Calculated properties

Formula; Symmetry; Case; experiment; Functional; Remark; Result
tetragonal Al8Cu4Th; I4/mmm; -; -; r²SCAN; -; net moment 0.00 μB/atom
IrO2; -; ultrathin sheet; -; MACE-MPA-0 (machine-learned potential); -; energy of formation -0.70 eV/atom
tetragonal CaF8Pb2Ra; P4/mmm; -; -; r²SCAN; -; "density 6.66 g/cm³; energy above competing phases 41 meV/atom; cohesive energy 4.67 eV/atom"
SeZn; -; (001) biaxial strain, ε = +2%; -; GGA-PBE; -; "energy relative to the unstrained cell 4.165 meV/atom; mean in-plane stress, positive in tension 1.386 GPa"
Zn2STe; P-4m2; +1.5% biaxial strain in the (001) plane; -; MACE-MPA-0 (machine-learned potential); -; volume 25.2 Å³/atom
trigonal F9Ga2Tl; P321; -; -; r2SCAN+rVV10; -; "shear modulus 32 GPa; Young's modulus 79 GPa"
hexagonal BN; P-6m2; -; BN (phase not stated): band gap 5.9 eV (298 K); GGA-PBEsol; -; computed band gap 0.00 eV
monoclinic B7Be7Os3; Cm; -; -; r²SCAN; -; "density 8.64 g/cm³; cohesive energy 5.64 eV/atom; states at Fermi level 0.17 per eV per atom"
Ca2YH7; Imm2; -; -; r²SCAN; -; volume 11.1 Å³/atom
BiSb3Te6; Pm; sheet, 1 layer; -; DFT-LDA; -; cleavage energy 0.30 J/m2
ScAlN2; P-4m2; -; -; PET-OMAD-S (machine-learned potential); -; bulk modulus 167 GPa
B2 AuZn; Pm-3m; -; -; r²SCAN; -; "least plasma energy over polarisations 9.66 eV; share of sunlight that a flat surface absorbs 18 %; plasmonic quality −ε1/ε2 at 633 nm 0.94; reflectance at 633 nm 69 %; transmittance of daylight through a film 10 nm thick 27 %"
YMgPd; P-62m; -; -; r²SCAN; -; energy of formation -0.69 eV/atom
trigonal Cs2HfI6; P-3m1; -; -; r²SCAN; -; "change of the mean refractive index with pressure 130.48 10⁻³ per GPa; largest acousto-optic figure of merit for longitudinal sound 616.31 10⁻¹⁵ s³/kg; largest Brillouin figure n⁷p²/ρv 1740.1 10⁻⁹ m² s/kg"
trigonal AsIn3P2; P3m1; -; -; PET-OMAD-S (machine-learned potential); -; "shear modulus (Hill average) 28.63 GPa; Young's modulus (Hill average) 74.28 GPa; elastic constant C11 106.7 GPa; elastic constant C12 42.48 GPa; elastic constant C13 34.75 GPa; elastic constant C33 112.7 GPa"
wurtzite HgTe; P63mc; -; HgTe (F-43m): volume 34.01 Å³/atom (diffraction); DFT-LDA; -; volume 33.6 Å³/atom
BaHg2Sn2; C2/m; -; -; r²SCAN; -; "density 8.60 g/cm³; energy above competing phases -26 meV/atom; cohesive energy 2.36 eV/atom; states at Fermi level 0.19 per eV per atom"
monoclinic MoO5V; Cm; -; -; r2SCAN+U; the magnetic order is undecided; net moment 0.14 μB/atom
MoSTe; -; sheet, two layers, turned 180°, S over Te; -; DFT-LDA; -; binding energy of the two layers 0.104 J/m²
CeRuC2; Cmcm; -; -; PBEsol, at 300 K with vibrations; -; volume at 300 K with vibrations by PBEsol 13.13 Å³ per atom
β-NaFeO2-type MgN2Sn; -; -; -; r²SCAN; -; energy of formation -0.50 eV/atom
Hf3ZrOs5Sn; R-3m; -; -; r²SCAN; -; "density 16.50 g/cm³; energy above competing phases 10 meV/atom; cohesive energy 7.45 eV/atom"
In5As3Te3; Pmm2; -; -; r2SCAN with spin-orbit coupling; -; band gap with spin-orbit coupling in r2SCAN 0.00 eV
hexagonal FeNTi2; P63/mmc; -; -; r²SCAN; -; "density 5.71 g/cm³; energy above competing phases 199 meV/atom; cohesive energy 5.63 eV/atom; states at Fermi level 0.44 per eV per atom"
delafossite AgScO2; R-3m; -; -; HSE06+D3; -; net moment 0.00 μB/atom
monoclinic GeO7Sc2Si; Cm; -; -; GGA-PBEsol; doubtful; hole mass (harmonic mean over directions) 2.857 m_e
orthorhombic SnSr; Cmcm; -; density 5.02 g/cm³ (CrB type, X-ray diffraction); r²SCAN; -; "density 4.91 g/cm³; energy above competing phases -77 meV/atom; cohesive energy 3.32 eV/atom; states at Fermi level 0.37 per eV per atom"
Be2SbF7; C2/m; -; -; r²SCAN; -; computed least direct gap 5.80 eV
CsRbO; R-3m; -; -; vdW-DF3-opt2; -; "density 4.30 g/cm³; energy above competing phases 15 meV/atom"
fluorite-type In2Pt; -; -; density 10.94 g/cm³ (damiaoite, given as specific gravity), a = 6.366 Å (cubic); GGA-PBEsol; -; "density 10.89 g/cm³; mean distance to the nearest neighbour 2.761 Å; lattice constant a 6.375 Å; mean distance from the In site to its 4 nearest neighbours 2.761 Å"
scandium-doped 4H-SiC with a doping concentration of 10^16.7 cm⁻³, grown at 2100 °C, an anion share of 1 and a hydrogen pressure of 10^−1 bar; -; -; -; r2SCAN; "hydrogen from H2 or its compound with the anion, whichever gives it the lower chemical potential; in holes, at the solubility limit"; log10 of the doping limit per cm³ 15.98
rock-salt ClCs; Fm-3m; -; -; r²SCAN; -; net moment 0.00 μB/atom